{"formula": "Li7TaO6", "sg": "R3", "xc": "r2SCAN", "static dielectric constant": 12.3}
{"formula": "Na2PtCl2F4", "sg": "C2/m", "xc": "r2SCAN shifted to the HSE06 gap", "refractive index at long wavelengths": 1.65, "electronic permittivity": 2.72, "refractive index at 589 nm": 1.69, "birefringence at long wavelengths": 0.261, "birefringence at 589 nm": 0.307, "Abbe number": 21}
{"formula": "TiIrGe", "sg": "Ima2", "xc": "r2SCAN", "states at Fermi level with spin-orbit coupling [per eV per atom]": 0.68}
{"formula": "Tl2SrBr4", "sg": "C2/m", "xc": "r2SCAN+rVV10", "mean Bader charge (Tl) [e]": 0.69, "mean Bader charge (Sr) [e]": 1.58, "mean Bader charge (Br) [e]": -0.74}
{"formula": "AgBiS2", "sg": "R-3m", "xc": "r2SCAN+rVV10", "electron density of states mass [m_e]": 0.48, "effective density of conduction states at 300 K [per cm³]": 8.4e+18, "distance to the next conduction band [eV]": 1.18, "hole mass [m_e]": 1.1, "hole density of states mass [m_e]": 6.0, "effective density of valence states at 300 K [per cm³]": 3.7e+20}
{"formula": "Cs2HgCl2F2", "sg": "I4/mmm", "xc": "r2SCAN+rVV10", "hole mass (in the ab plane) [m_e]": 1.8}
{"formula": "GdBi2AuO6", "sg": "P2/m", "xc": "r2SCAN", "rms displacement along one axis at 0 K (Gd) [Å]": 0.033, "rms displacement along one axis at 0 K (Bi) [Å]": 0.031, "rms displacement along one axis at 0 K (Au) [Å]": 0.030, "rms displacement along one axis at 0 K (O) [Å]": 0.058}
{"formula": "HfTi2NbN4", "sg": "P2/m", "xc": "r2SCAN", "plasma frequency [eV]": 6.98, "rms Fermi velocity [×10⁵ m/s]": 6.86, "resistivity times mean free path [×10⁻¹⁶ Ω m²]": 7.22, "lowest plasma frequency [eV]": 6.19, "highest plasma frequency [eV]": 7.52, "resistivity times mean free path along best axis [×10⁻¹⁶ Ω m²]": 6.38}
{"formula": "SeS2", "sg": "P1", "case": "hole transport", "xc": "HSE06 with spin–orbit coupling", "Seebeck coefficient at 300 K (doping 1e+18 per cm³) [μV/K]": 617, "Seebeck coefficient at 300 K (doping 1e+19 per cm³) [μV/K]": 420, "Seebeck coefficient at 300 K (doping 1e+20 per cm³) [μV/K]": 229, "Seebeck coefficient at 300 K (doping 1e+21 per cm³) [μV/K]": 71}
{"formula": "Cu3Au5", "sg": "Cmmm", "xc": "r2SCAN", "electrons per atom (filled shells, Cu 3d)": 9.8, "band centre from the Fermi level (filled shells, Cu 3d) [eV]": -2.40, "electrons per atom (filled shells, Au 5d)": 9.7, "band centre from the Fermi level (filled shells, Au 5d) [eV]": -4.71}
{"formula": "YCuZnAs2", "sg": "P3m1", "case": "holes", "xc": "r2SCAN with spin–orbit coupling", "remark": "The undoped crystal's own electrons and holes change the coefficient by 10 μV/K or more up to 10¹⁸ per cm³ at 300 K, up to 10¹⁹ at 600 K and up to 10²⁰ at 900 K, and the second set's often at heavier doping and lower temperature too. Those values hang on the gap, and on giving electrons and holes the same relaxation time. r2SCAN usually makes a gap too narrow. HSE06 gives these bands a gap of 0.37 eV", "Seebeck coefficient at 900 K (doping 1e+18 per cm³) [μV/K]": 9, "Seebeck coefficient at 900 K (doping 1e+19 per cm³) [μV/K]": 43, "Seebeck coefficient at 900 K (doping 1e+20 per cm³) [μV/K]": 158}
{"formula": "CuSbSe", "sg": "Pnma", "xc": "HSE06", "calculated least direct gap [eV]": 0.57, "calculated band gap with spin-orbit coupling [eV]": 0.35}
{"formula": "RbZn4P3", "sg": "P4/mmm", "xc": "r2SCAN+rVV10", "lattice thermal conductivity along a at 300 K by the Boltzmann equation in r2SCAN [W/(m K)]": 3.09, "lattice thermal conductivity along b at 300 K by the Boltzmann equation in r2SCAN [W/(m K)]": 3.09, "lattice thermal conductivity along c at 300 K by the Boltzmann equation in r2SCAN [W/(m K)]": 1.11, "free path beyond which half of the heat is carried at 300 K by the Boltzmann equation in r2SCAN [nm]": 18.7, "mean lattice thermal conductivity with one isotope of each element at 300 K by the Boltzmann equation in r2SCAN [W/(m K)]": 2.46, "share of the heat-carrying phonons' scattering that is by four-phonon collisions at 300 K by the Boltzmann equation in r2SCAN [%]": 15.1}
{"formula": "YBi4Te2", "sg": "R-3m", "xc": "r2SCAN+D4", "volume [Å³ per atom]": 34.9}
{"formula": "Ti2TaP2", "sg": "P4/mbm", "xc": "r2SCAN", "bulk modulus [GPa]": 173}
{"formula": "film of a-Ta2O5 on monolayer WS2", "xc": "r2SCAN", "remark": "a learned potential made the glass; this method failed its lab check", "insulator density [g/cm³]": 6.855, "insulator's optical permittivity": 3.909}
{"formula": "Cu(111) on VN(001) (rock salt structure)", "xc": "r2SCAN+rVV10", "work of separation [J/m²]": 1.78, "work of adhesion (at most twice the metal's surface energy) [J/m²]": 1.78, "contact angle [degrees]": 92, "spacing [Å]": 2.22}
{"formula": "Cd2ZnTe2Se", "sg": "Cmc2_1", "case": "hole transport", "xc": "r2SCAN with spin–orbit coupling", "highest power factor over relaxation time (300 K) [×10¹⁰ W/(m K² s)]": 4.8, "highest power factor over relaxation time (600 K) [×10¹⁰ W/(m K² s)]": 14, "highest power factor over relaxation time (900 K) [×10¹⁰ W/(m K² s)]": 24}
{"formula": "HgGa4As4Se", "sg": "R3m", "case": "As on Se's site, in the growth that favours it most", "xc": "r2SCAN+rVV10 with HSE06 band edges", "formation energy with Fermi level in mid gap [eV]": 0.68}
{"formula": "fluorite-type MgF2", "xc": "WC", "volume [Å³ per atom]": 10.2, "experiment": "MgF2 (P42/mnm): volume 10.73 Å³/atom (diffraction)"}
{"formula": "(NH4)4(CO3)(HCO3)2·H2O", "sg": "Fmm2", "xc": "r2SCAN+rVV10", "mean Bader charge (C) [e]": 2.36, "mean Bader charge (H) [e]": 0.53, "mean Bader charge (O) [e]": -1.29, "mean Bader charge (N) [e]": -1.21}
{"formula": "AlInGa2As3Sb", "sg": "Amm2", "xc": "r2SCAN+SOC", "volume [Å³ per atom]": 25.7}
{"formula": "K3CeDy3S8", "sg": "R-3m", "xc": "r2SCAN+rVV10 shifted to the HSE06 gap", "refractive index at 589 nm (across c)": 2.37, "refractive index at 589 nm (along c)": 2.12}
{"formula": "MnGa2WO8", "sg": "Cmmm", "xc": "r2SCAN+U", "gap slope with pressure [meV/GPa]": 9.0, "calculated gap slope with log volume [eV]": -1.76, "calculated least direct gap slope with log volume [eV]": -1.76, "log moment slope with log volume": 0.43, "hydrostatic bulk modulus [GPa]": 194}
{"formula": "C8H6Br4", "sg": "P2_1/c", "xc": "r2SCAN+rVV10", "mean Bader charge (C) [e]": -0.01, "mean Bader charge (H) [e]": 0.10, "mean Bader charge (Br) [e]": -0.11}
{"formula": "Ba3CoO5", "sg": "I4/mcm", "xc": "r2SCAN+U and HSE06", "strongest infrared line [cm-1]": 646, "strongest infrared line's intensity [km/mol]": 1322, "total infrared intensity [km/mol]": 5642, "highest polar longitudinal frequency [cm-1]": 714}
{"formula": "BaBi2Sb", "sg": "C2/m", "case": "121Sb Mössbauer spectrum", "xc": "r2SCAN+rVV10", "isomer shift against InSb (Sb) [mm/s]": -1.43, "quadrupole coupling (Sb) [mm/s]": 19.02, "field gradient Vzz (Sb) [×10²¹ V/m²]": -43.4, "field gradient's asymmetry (Sb)": 0.17}
{"formula": "CsTi2(PO3F)2(PO4)F2", "sg": "P2/c", "xc": "r2SCAN", "mean electron effective mass [electron masses]": 7.80}
{"formula": "CaHfPt2", "sg": "P4/mmm", "xc": "r2SCAN", "electrons per atom (filled shells, Hf 5d)": 3.0, "band centre from the Fermi level (filled shells, Hf 5d) [eV]": -3.58, "electrons per atom (filled shells, Pt 5d)": 9.1, "band centre from the Fermi level (filled shells, Pt 5d) [eV]": -3.63}
{"formula": "CsBa2ReO6", "sg": "R-3", "xc": "HSE06", "calculated band gap [eV]": 3.43}
{"formula": "Gd6Ni2Sn", "sg": "Immm", "xc": "r2SCAN", "mean Bader basin volume (Gd) [Å³]": 24.3, "mean Bader basin volume (Ni) [Å³]": 24.5, "mean Bader basin volume (Sn) [Å³]": 40.7}
{"formula": "BaSn2", "sg": "P-3m1", "xc": "r2SCAN with spin–orbit coupling", "remark": "The undoped crystal's own electrons and holes change the coefficient by 10 μV/K or more up to 10¹⁹ per cm³ at 300 K, up to 10²⁰ at 600 K and up to 10²⁰ at 900 K, and the second set's often at heavier doping and lower temperature too. Those values, of which some even have their sign reversed, hang on the overlap, and on giving electrons and holes the same relaxation time. r2SCAN can close a real gap. HSE06 gives these bands no gap", "undoped Seebeck coefficient (300 K) [μV/K]": 60, "undoped Seebeck coefficient (600 K) [μV/K]": 18, "undoped Seebeck coefficient (900 K) [μV/K]": -10}